With r2SCAN meta-GGA, we obtain for orthorhombic CrLaOS₂ (Pnma, #62) a V(300 K) of 17.87 Å³ per atom, a density at 300 K of 5.04 g/cm3, a static bulk modulus of 97 GPa, a K(T = 0 K) of 95 GPa, a K(T = 300 K) of 92 GPa and a heat capacity Cp at 300 K of 110.0 J/(mol K). As measured, it has a volume of 17.41 Å³/atom (diffraction).
Calculations on hexagonal C₁₅Dy₁₂Mn₅ (P6̄2m, #189) with r2SCAN meta-GGA yield an E above hull of 0.0 meV atom⁻¹, a N(EF) of 0.32 per eV per atom, a bare Sommerfeld coefficient of 24.0 mJ/(mol K²), a mass density of 8.35 g/cm3 and a net magnetic moment excluding 4f moments of 2.5 μB per formula unit.
With r2SCAN meta-GGA, we obtain for tetragonal Ge₂MgNiSr (I4̄m2, #119) an E above hull of 89 meV atom⁻¹, a cohesive energy Ec of 3.62 eV/atom, a N(EF) of 0.45 per eV per atom, a bare Sommerfeld coefficient of 5.30 mJ/(mol K²) and a mass density of 5.29 g/cm3.
Calculations on tetragonal Ni₃Pt₂(110) surface (I4/mmm, #139) (slab thickness = 5.7 Å) with PBEsol+DMFT yield a Sommerfeld coefficient γ of 77.60 mJ/(mol K²).
With r2SCAN meta-GGA, we obtain for orthorhombic SSc₂Se₂ (Immm, #71) a Cv (T = 50 K) of 30.0 J/(mol K), a Cv (T = 100 K) of 74.0 J/(mol K), a Cv (T = 200 K) of 107.0 J/(mol K), a Cv (T = 298 K) of 116.0 J/(mol K), a Cv (T = 600 K) of 122.5 J/(mol K) and a Cv (T = 1000 K) of 124.0 J/(mol K).
With r2SCAN meta-GGA, we obtain for tetragonal GaRh₄TiZn₂ (P4/mmm, #123) an E above hull of 0.0 meV atom⁻¹, a cohesive energy Ec of 4.81 eV/atom, a N(EF) of 0.21 per eV per atom, a bare Sommerfeld coefficient of 4.00 mJ/(mol K²) and a mass density of 10.1 g/cm3.
Calculations on tetragonal NbSbSi (P4/nmm, #129) with PBEsol+DMFT yield a Sommerfeld coefficient γ of 1.347 mJ/(mol K²).
With r2SCAN meta-GGA, we obtain for Ti5Ta2FeCo2 (P4/mbm) an E above hull of 111 meV atom⁻¹, a cohesive energy Ec of 5.45 eV/atom, a N(EF) of 0.94 per eV per atom, a bare Sommerfeld coefficient of 22.2 mJ/(mol K²), a mass density of 8.55 g/cm3 and a DFT+SOC formation energy of -0.109 eV/atom.
With r2SCAN meta-GGA, we obtain for tetragonal P₂Pt₇Sn₂Y (I4/mmm, #139) an E above hull of 70 meV atom⁻¹, a cohesive energy Ec of 5.49 eV/atom, a N(EF) of 0.30 per eV per atom, a bare Sommerfeld coefficient of 8.5 mJ/(mol K²), a mass density of 12.72 g/cm3 and a DFT+SOC formation energy of -0.689 eV/atom.
With r2SCAN+rVV10, we obtain for Ta2TeSe2 (C2/m) an E above hull of 41 meV atom⁻¹, a cohesive energy Ec of 5.60 eV/atom, a N(EF) of 0.39 per eV per atom, a bare Sommerfeld coefficient of 4.60 mJ/(mol K²), a mass density of 9.19 g/cm3 and a DFT+SOC formation energy of -0.690 eV/atom.
With r2SCAN+rVV10, we obtain for amorphous Hf71Al29 oxide (remark: a learned potential made the glass) a vibrational entropy at 300 K of 2.23 k_B per atom and a zero-point vibrational energy (ZPVE) of 73.5 meV atom⁻¹.
Calculations on orthorhombic RhSiY (Pnma, #62) with r2SCAN meta-GGA yield an E above hull of 0.0 meV atom⁻¹, a cohesive energy Ec of 5.85 eV/atom, a N(EF) of 0.42 per eV per atom, a bare Sommerfeld coefficient of 2.97 mJ/(mol K²) and a mass density of 6.77 g/cm3.
With r2SCAN meta-GGA, we obtain for rhombohedral Ir₈LaSr₃ (R3m, #160) an E above hull of 31 meV atom⁻¹, a cohesive energy Ec of 5.97 eV/atom, a N(EF) of 0.72 per eV per atom, a bare Sommerfeld coefficient of 20.3 mJ/(mol K²), a mass density of 14.1 g/cm3 and a DFT+SOC formation energy of -0.449 eV/atom.
With r2SCAN meta-GGA, we obtain for rhombohedral Ag₈In₃Sr (R3m, #160) an E above hull of 90 meV atom⁻¹, a cohesive energy Ec of 2.75 eV/atom, a N(EF) of 0.48 per eV per atom, a bare Sommerfeld coefficient of 13.6 mJ/(mol K²) and a mass density of 8.60 g/cm3.
With a learned potential, harmonic, at constant volume, without any electrons' part, on a structure that the potential relaxed and DFT didn't, we obtain for tetragonal CuMnNiO₄ (P4₃22, #95) a harmonic vibrational heat capacity at T = 298 K using a machine-learning force field (MLFF) of 132.3 J/(mol K).
Calculations on hexagonal B₄In₅Ir₉ (P6̄2m, #189) with r2SCAN meta-GGA yield an E above hull of 0.0 meV atom⁻¹, a cohesive energy Ec of 5.90 eV/atom, a N(EF) of 0.34 per eV per atom, a bare Sommerfeld coefficient of 14.4 mJ/(mol K²), a mass density of 13.92 g/cm3 and a DFT+SOC formation energy of -0.273 eV/atom.
With r2SCAN+rVV10, we obtain for amorphous In43Sn32Al25 oxide (remark: a learned potential made the glass) a vibrational entropy at 300 K of 2.32 k_B per atom and a zero-point vibrational energy (ZPVE) of 70.4 meV atom⁻¹.
With r2SCAN+U, we obtain for tetragonal CoCrNiO₄ (P4₁22, #91) a S_vib(50 K) of 4.2 J/(mol K), a S_vib(100 K) of 20.3 J/(mol K), a S_vib(200 K) of 68.6 J/(mol K), a S_vib(298 K) of 115.5 J/(mol K), a S_vib(600 K) of 219.8 J/(mol K) and a S_vib(1000 K) of 304.5 J/(mol K).
With PBEsol+DMFT, we obtain for Pd3S2 (R32) a Sommerfeld coefficient γ of 4.855 mJ/(mol K²).
Calculations on orthorhombic AlAuNbZn (Pmmm, #47) with r2SCAN meta-GGA yield an E above hull of 58 meV atom⁻¹, a cohesive energy Ec of 4.05 eV/atom, a N(EF) of 0.47 per eV per atom, a bare Sommerfeld coefficient of 4.44 mJ/(mol K²), a mass density of 9.94 g/cm3 and a DFT+SOC formation energy of -0.335 eV/atom.
Calculations on orthorhombic BaNiPu₂S₄ (Cmcm, #63) with r2SCAN meta-GGA yield an E above hull of 36 meV atom⁻¹, a cohesive energy Ec of 5.08 eV/atom, a N(EF) of 0.11 per eV per atom, a bare Sommerfeld coefficient of 2.16 mJ/(mol K²), a mass density of 7.28 g/cm3 and a DFT+SOC formation energy of -1.928 eV/atom.
With r2SCAN meta-GGA, we obtain for tetragonal CrPd₆Ta (P4/mmm, #123) an E above hull of 0.0 meV atom⁻¹, a cohesive energy Ec of 4.86 eV/atom, a N(EF) of 0.39 per eV per atom, a bare Sommerfeld coefficient of 7.28 mJ/(mol K²), a mass density of 12.01 g/cm3 and a DFT+SOC formation energy of -0.353 eV/atom.
Calculations on trigonal Al₂Se₃ (P3m1, #156) with r2SCAN+rVV10 yield a Cv (T = 50 K) of 31.5 J/(mol K), a Cv (T = 100 K) of 68.5 J/(mol K), a Cv (T = 200 K) of 102.0 J/(mol K), a Cv (T = 298 K) of 113.0 J/(mol K), a Cv (T = 600 K) of 121.5 J/(mol K) and a Cv (T = 1000 K) of 123.5 J/(mol K). Experiment gives Al2Se3 (phase not stated) a heat capacity of 28.195 cal/(mol K) (298 K).
Calculations on CInNb₂ MAX phase (P6₃/mmc, #194) with PBEsol with the coupling to phonons yield a γ of 5.31 mJ/(mol K²). In the lab, CInNb2 (P63/mmc) shows a Sommerfeld coefficient of 12.6 mJ/(mol K²) (polycrystal, low-temperature heat capacity).